How well do first-principles methods describe KEuPSe4 (P21/m)?

### Band gap
| source | value | notes |
|---|---|---|
| experiment | 1.88 eV | optical gap, at an unstated temperature |
| r2SCANh, on the r2SCAN+rVV10 structure | 0.92 eV | calculated |
| r2SCAN0, on the r2SCAN+rVV10 structure | 2.56 eV | calculated |
| HSE | 1.55 eV | calculated |
| vdW-DF-cx | 0.00 eV | calculated |
| r²SCAN | 0.00 eV | calculated |
| PBE0 | 2.58 eV | calculated |
| optB86b-vdW | 0.00 eV | calculated |
| B3LYP, on the r2SCAN+rVV10 structure | 1.74 eV | calculated |
| LDA | 0.00 eV | calculated |
| CAM-B3LYP, on the r2SCAN+rVV10 structure | 4.62 eV | calculated |
| rev-vdW-DF2 | 0.00 eV | calculated |
| rVV10 | 0.00 eV | calculated |
| GGA-PBEsol | 0.00 eV | calculated |
| vdW-DF3-opt2 | 0.00 eV | calculated |

### Volume
| source | value | notes |
|---|---|---|
| experiment | 29.30 Å³/atom | 173 K, diffraction |
| B3LYP | 33.16 Å³/atom | calculated |
| PBE+D3 | 27.85 Å³/atom | calculated |
| r²SCAN | 29.54 Å³/atom | calculated |
| GGA-PBE | 30.52 Å³/atom | calculated |
| LAK | 30.23 Å³/atom | calculated |
| HSE | 31.03 Å³/atom | calculated |
| r2SCAN+rVV10 | 28.44 Å³/atom | calculated |
| LDA | 26.33 Å³/atom | calculated |
| optB86b-vdW | 28.7 Å³/atom | calculated |
| rVV10 | 29.22 Å³/atom | calculated |
| BEEF-vdW | 31.4 Å³/atom | calculated |
| HSEsol | 29.23 Å³/atom | calculated |
| GGA-PBEsol | 28.1 Å³/atom | calculated |
| PBE0 | 30.97 Å³/atom | calculated |